* PrSbO<sub>4</sub> [P2<sub>1</sub>/c, #14]: r²SCAN ε(0) 15.1
* double perovskite WCdBa2O6: PBEsol ε(0) 42.7
* InI<sub>2</sub> [Pnna, #52]: r2SCANh ε(0) 15.8
* beta-GaSe [P6<sub>3</sub>/mmc, #194]: r2SCAN and r2SCAN+rVV10 ε(0) 8.9; vs expt.: static permittivity = 10.6 (hexagonal, in the basal plane)
* Zn2PBr [I-42d], -1.5% uniaxial strain along [001], other dimensions held: PBEsol ε(0) 12.2
* RbVOBr<sub>3</sub>Cl [P1, #1]: r²SCAN (remark: doubtful) ε(0) 6.7
* Sr<sub>2</sub>AlAsO<sub>6</sub> [Fm-3m, #225], +2% uniaxial strain along [111], other dimensions held: r²SCAN ε(0) 19.1
* Na<sub>3</sub>SbS<sub>4</sub> [I-43m, #217]: r²SCAN ε(0) 14.6
* Na<sub>2</sub>CaGeCl<sub>6</sub> [R3, #146], -1.5% biaxial strain in the (0001) plane: PBEsol ε(0) 11.5
* HoScS<sub>3</sub> [Pnma, #62]: r²SCAN ε(0) 20.1
* V3O4F2 [Pmn21]: PBEsol+U ε(0) 22.1
* zinc-blende BP, +2% uniaxial strain along [110]: r²SCAN ε(0) 8.8; vs expt.: unstrained BP (F-43m): static permittivity = 11
* Sr6ZrO8 [Fm-3m], +4.5% uniaxial strain along [111], other dimensions held: r²SCAN ε(0) 16.4
* MnO(OH) [Pnma]: r2SCAN+U and HSE06 ε(0) 9.2
* Li<sub>4</sub>(OH)<sub>3</sub>Cl [P2<sub>1</sub>/m, #11]: r²SCAN ε(0) 4.6
* CsAgO [I4/mmm, #139]: r2SCAN and r2SCAN+rVV10 ε(0) 6.8
* BiSc<sub>2</sub>IrO<sub>8</sub> [Cmmm, #65]: r2SCAN and HSE06 ε(0) 21.3
* orthorhombic BaSi2 [Pnma]: r²SCAN (remark: doubtful) ε(0) 17.4
* AgCd<sub>2</sub>GaSe<sub>4</sub> [I-42m, #121]: r2SCAN and r2SCAN+rVV10 ε(0) 10.2
* KTeOF3 [P42/n]: r²SCAN ε(0) 8.7
* MgAg<sub>2</sub>TiSe<sub>4</sub> [I-4, #82]: r²SCAN ε(0) 10.6
* orthorhombic CsPbCl3 [Pnma]: r2SCAN and r2SCAN+rVV10 ε(0) 15.5; vs expt.: CsPbCl3 (phase not stated): static permittivity = 14.37 (300 K, at 0.1-1 MHz)
* MnAlW<sub>2</sub>O<sub>8</sub> [Pc, #7]: r2SCAN+U and HSE06 ε(0) 18.5
* Na<sub>2</sub>Er(CO<sub>3</sub>)(PO<sub>4</sub>) [P2<sub>1</sub>/m, #11]: PBE0 ε(0) 6.9
* AuPS<sub>4</sub> [P-1, #2]: r2SCAN and r2SCAN+rVV10 ε(0) 7.0
* SrO<sub>2</sub> [Cmcm, #63], +0.75% uniaxial strain along [001]: r²SCAN ε(0) 6.6
* MnTi<sub>2</sub>O<sub>6</sub> [P4<sub>2</sub>/mnm, #136]: PBEsol+U ε(0) 68.7
* monoclinic ZnWO<sub>4</sub>: r2SCAN+D4 ε(0) 17.4; vs expt.: static permittivity = 16.6
* NbCoGe [F-43m, #216]: r²SCAN ε(0) 31.9
* Ce<sub>2</sub>ZrO<sub>6</sub> [P-3m1, #164]: PBEsol ε(0) 44.9
* Rb<sub>2</sub>LiGaF<sub>6</sub> [Fm-3m, #225]: PBEsol ε(0) 10.1
* Cd<sub>2</sub>Mg<sub>2</sub>S<sub>3</sub>Se [Pmm2, #25]: PBEsol ε(0) 8.2